Calculated properties

Formula & Space group & Theory & Volume [Å³ per atom] & measured \\
\hline
Fe3Sn & Pm-3m & GGA-PBEsol & 13.3 & Fe3Sn (P63/mmc): volume 13.98 Å³/atom (diffraction) \\
Al4Ni2AgIr & R-3m & DFT-LDA & 12.8 & - \\
rynersonite (Ta2CaO6) & - & r2SCAN+D3 & 12.3 & volume 12.41 Å³/atom (diffraction) \\
Mn3AuN & P-4m2 & GGA-PBEsol & 11.6 & - \\